lithium gallium hydride (LiGaH4) [I41/a] by DFT-HSE06 -> computed smallest valence-to-conduction band separation at the same k-point 4.87 eV
LiMn3P2 [P-4m2] by DFT-r2SCAN (remark: the magnetic order is undecided) -> net spin moment 0.00 μB/atom
YMgCo4 [F-43m] by DFT-r2SCAN -> ρ 6.70 g/cm3, atomisation energy per atom 4.19 eV atom⁻¹, density of states at the Fermi level 1.08 per eV per atom
Rb2Eu(CO3)2 [R-3m] by DFT-r2SCAN -> ρ 4.24 g/cm3, formation energy ΔE_cp relative to the most competing phases 4 meV atom⁻¹, atomisation energy per atom 5.38 eV atom⁻¹
K2Ba(O2)2 [C2/m] by DFT-r2SCAN -> ΔH_f -1.55 eV atom⁻¹
InGaS2 [R3m], sheet, 1 layer by r2SCAN+D3(BJ) -> cleavage energy 0.27 J m⁻²
VRuSi [F-43m] by DFT-PBEsol -> volume 15.1 Å3/atom
cesium dibromoiodide (CsIBr2) [R-3m] by DFT-r2SCAN -> ΔH_f -1.12 eV atom⁻¹
K2SnBi [P4/mmm] by r2SCAN+rVV10 -> net spin moment 0.00 μB/atom
CsPb2Cl4F [I4/mcm] by r2SCAN+rVV10 -> ΔH_f -1.84 eV atom⁻¹
NiAgCu2 [P4/mmm] by DFT (LDA) -> ΔH_f 0.12 eV atom⁻¹
SrGeH [Cmcm] by DFT-PBEsol -> computed energy gap 0.00 eV
SiC [P-6m2] by DFT (LDA) -> ΔH_f 1.01 eV atom⁻¹ [expt.: SiC (phase not stated): formation enthalpy = -15 kcal/mol (298 K)]
ordered Zr0.5Ti0.5O2 [P2/c] by DFT-r2SCAN -> computed smallest valence-to-conduction band separation at the same k-point 3.80 eV [expt.: Zr0.5Ti0.5O2 (alloy, Pbcn): band gap = 3.65 eV (diffuse reflectance at room temperature)]
TmPdSb [F-43m] by DFT-PBE -> ΔH_f -1.10 eV atom⁻¹
VSiB [I41/amd] by DFT-r2SCAN -> ΔH_f -0.60 eV atom⁻¹
MgSiF6 [R-3] by r2SCAN, of the electrons alone, at long wavelengths -> double refraction 0.002, refractive index (RI) 1.387
Li2C6I [R3m] by r2SCANh -> computed energy gap 0.00 eV
FeCoAs2 [Pmn21] by DFT-PBE (remark: doubtful: it includes the strain energy of another functional's geometry) -> ΔH_f -0.15 eV atom⁻¹
AlB2-type PuB2 [P6/mmm] by DFT-PBE -> volume 11.4 Å3/atom [expt.: volume = 11.57 Å³/atom (diffraction)]
Pb3IBrF4 [I4mm] by r2SCAN+rVV10 -> static k value 47.7
Cs5SeI3 [P4/mmm] by DFT-HSE06 -> computed smallest valence-to-conduction band separation at the same k-point 1.44 eV
YbBiSb [Cmcm] by phonons alone in PBEsol, at 300 K -> electron λ_mfp(300 K) 8.3 nm
Sc2Zr3N6 [C2/m] by DFT-r2SCAN -> volume 12.8 Å3/atom
HfSiC2 [P-4m2], +1.5% biaxial strain in the (001) plane, other dimensions held by PBE0 (remark: doubtful: the step to a band edge, which was taken from another method's bands, may not hold here) -> computed lowest direct band-gap energy E_dir 1.361 eV
TaRhP [Pnma] by optB86b-vdW -> volume 14.1 Å3/atom
hcp copper [P63/mmc], (0001) face, 12.5 Å thick film by DFT (LDA) -> density of states N(E) averaged over approximately E_F ± 0.2 eV 0.313 states/eV per atom
antimony telluride (Sb2Te3) [R-3m], nanosheet, 3 layers thick by PBE+D3 -> cleavage energy 0.37 J m⁻²
K4TiSiS6 [Cm] by DFT-r2SCAN -> computed energy gap 2.25 eV
BaAgBi [P63/mmc] by DFT-r2SCAN -> volume 33.5 Å3/atom [expt.: volume = 32.39 Å³/atom (diffraction)]
α-scandium by revPBE -> computed energy gap 0.00 eV [expt.: band gap = 0 eV (a metal, no gap)]
ErOBr [P4/nmm] by r2SCAN+rVV10 (remark: 4f moments left out) -> net spin moment 0.00 μB/atom